Calculated properties

r²SCAN+rVV10 run on hexagonal Zr5CuSn3 (space group P6_3/mcm) finished: E_f = -0.6 eV per atom
r²SCAN+U run on monoclinic K2Fe(CO3)2 (space group C2/m) finished: me* along b = 2.4 m_0, electron effective mass along a direction 10° from [001] = 21 m_0
r2SCAN meta-GGA run on orthorhombic Pb2TiO4 (space group Pnma) finished: electron effective mass me* along the a direction = 0.69 m_0, electron effective mass along the c axis = 0.85 m_0, me* along b = 1.3 m_0
r2SCAN meta-GGA run on orthorhombic Ca3Pd (space group Pnma), V_Ca^0, Wyckoff position 8d at (0.17, 0.07, 0.67), in the Ca-rich limit finished: formation energy of the unrelaxed defect = 1.77 eV
r2SCAN meta-GGA run on monoclinic FeTi6S12 (space group C2/m) finished: free-carrier plasma frequency = 1.46 eV, Fermi-surface rms average of vF = 2.45 ×10⁵ m/s, ρλ = 59.7 ×10⁻¹⁶ Ω m², lowest plasma frequency ωp = 1.03 eV, largest principal value of ωp = 1.73 eV, best-axis ρλ = 43.3 ×10⁻¹⁶ Ω m²
r2SCAN meta-GGA run on cubic YMg2In (space group F-43m) finished: E_f = -0.3 eV per atom
r2SCAN meta-GGA run on cubic InW4Se8 (space group F-43m) finished: mean In Bader volume = 19.7 Å3, mean W Bader volume = 15.0 Å3, mean Se Bader volume = 24.9 Å3
r2SCAN meta-GGA run on tetragonal BaLaO (space group P4/nmm) finished: B0 = 22 GPa
GGA-PBEsol run on tetragonal MgLaY (space group I4mm), [110], [001] shear strain component = +3.38% (remark: without LO-TO splitting) finished: highest phonon wavenumber at q = 0 (without LO–TO splitting) = 227 1/cm
r²SCAN+rVV10 run on Y4PTe2S (space group P2/m) finished: E_f = -1.9 eV per atom
r²SCAN+U+rVV10 run on triclinic CoSb2F12 (space group P-1) finished: valence band effective density of states Nv at 300 K = 2.8e+21 per cm³, E(VB) − E(VB−1) in the spin channel of the valence-band maximum = 0.01 eV
r²SCAN + SOC run on Ba4AgAuO6 (space group Cmcm), holes finished: S (900 K, doping 1e+18 cm⁻³) = 704 μV/K, S (900 K, doping 1e+19 cm⁻³) = 506 μV/K, S (900 K, doping 1e+20 cm⁻³) = 310 μV/K, S (900 K, doping 1e+21 cm⁻³) = 129 μV/K
GGA-PBEsol run on orthorhombic TiNi2 (space group Cmcm), [010] axis strained by +2%, remaining dimensions unchanged finished: wavenumber of the lowest-lying optical phonon at the Brillouin zone centre (negative if imaginary) = 120.4 1/cm
revPBE run on bcc Cr finished: elastic stiffness c33 = 386 GPa, elastic stiffness c44 = 94.7 GPa, elastic stiffness c66 = 94.7 GPa; vs experiment: C44 = 100 GPa (bcc, single crystal, 300 K, adiabatic)
r2SCAN meta-GGA run on orthorhombic RbLuCuS3 (space group Cmcm) finished: band center ε_3d − EF of occupied Cu states = -2.49 eV, number of 3p electrons per sulfur atom in filled states = 4.8, band center ε_3p − EF of occupied S states = -2.32 eV
r²SCAN+rVV10 run on orthorhombic LiIn3AlAs3Se2(001) slab (space group Imm2) finished: surface energy γ = 0.5 J/m²
r²SCAN+rVV10 run on pentaerythritol (C5H12O4) finished: average electron effective mass = 0.81 m_0
r2SCAN meta-GGA run on hexagonal SrCaGa2Si2 (space group P6_3/mmc) finished: zz component of the Si electric-field-gradient tensor in its principal axis system = -1.39 ×10²¹ V/m², EFG asymmetry parameter η at the Si site = 0.00
r2SCAN meta-GGA run on orthorhombic Ni3Rh2 (space group Immm) finished: elastic modulus c11 = 383 GPa, elastic modulus c12 = 173 GPa, elastic modulus c13 = 119 GPa, elastic modulus c22 = 309 GPa, elastic modulus c23 = 192 GPa, elastic modulus c33 = 401 GPa
r2SCAN meta-GGA run on monoclinic Bi3CuS5 (space group C2/m) finished: r²SCAN energy gap without spin-orbit interaction = 0.29 eV
r2SCAN meta-GGA run on NbNiP2 (space group P63/mmc) finished: density of states at the Fermi level = 0.39 per eV per atom
r2SCAN meta-GGA run on InCl3, sheet finished: calculated largest gap near EF = 4.605 eV, calculated energy gap between occupied and unoccupied states = 4.605 eV
r2SCAN meta-GGA run on PtAg6Au (space group P4/mmm) (remark: metallic, and in good metals electrons carry most of the heat) finished: K/G = 3.32, vl = 3.72 km/s, transverse elastic wave velocity vt = 1.72 km/s, Debye velocity = 1.94 km/s, Debye characteristic temperature = 225 K, theoretical minimum κL = 0.60 W/m-K
r²SCAN+rVV10 run on P63/mmc Ru(0001) on Immm Sr2PdO3(001) finished: shortest interatomic distance across the interface = 2.28 Å, dipole potential step across the interface = 2.67 eV
r2SCAN meta-GGA run on orthorhombic Sc2V4Si5 (space group Ibam) finished: mean Sc Bader volume = 10.3 Å3, mean V Bader volume = 11.1 Å3, mean Si Bader volume = 18.6 Å3
GGA-PBEsol run on orthorhombic TlCuHfSe3 (space group Cmcm) finished: theoretical density = 8.351 g/cc, average nearest-neighbour interatomic distance = 2.590 Å, a-axis length = 3.783 Å, unit-cell edge length b = 14.41 Å, cell length c = 9.974 Å, mean Tl-site bond distance (CN = 12) = 3.436 Å; vs experiment: a = 3.831, b = 14.409, c = 10.124 Å (single crystal, single-crystal X-ray diffraction, on the paper's own axes)
r2SCAN meta-GGA run on trigonal Rb2HfF6 (space group P-3m1) finished: average volume per atom = 17 Å³/atom; vs experiment: volume = 17.43 Å³/atom (diffraction)
r²SCAN+rVV10 run on orthorhombic BNH2F2 (space group Cmc2_1) finished: size of the N NMR quadrupolar coupling CQ = 1.10 MHz, highest zero-field quadrupole resonance frequency of the N nuclei = 1.08 MHz, zz component of the H electric-field-gradient tensor in its principal axis system = 3.20 ×10²¹ V/m², EFG asymmetry parameter η at the H site = 0.01, size of the H NMR quadrupolar coupling CQ = 0.221 MHz, highest zero-field quadrupole resonance frequency of the H nuclei = 0.166 MHz
r2SCAN meta-GGA run on zinc blende ZnS (space group F-43m), Al_Zn–Al_Zn finished: metastable ε(2+/1+) − Ev = 2.71 eV, metastable ε(1+/0) − Ev = 2.33 eV
HSE06 + SOC run on aluminum arsenide/GaP1−xSbx (x = 0.25) on a (001) GaAs substrate finished: hole barrier from AlAs into GaP0.75Sb0.25 = -0.661 eV, calculated Eg(AlAs) = 1.971 eV, calculated Eg(GaP0.75Sb0.25) = 1.469 eV
r²SCAN+rVV10 run on film of molybdenum disilicide (001) on Cu2CdSiSe4(010) finished: shortest interatomic distance across the interface = 2.25 Å, dipole potential step across the interface = 0.246 eV
evGW0 run on MgAgAs-type TiPtGe finished: calculated band gap = 1.2 eV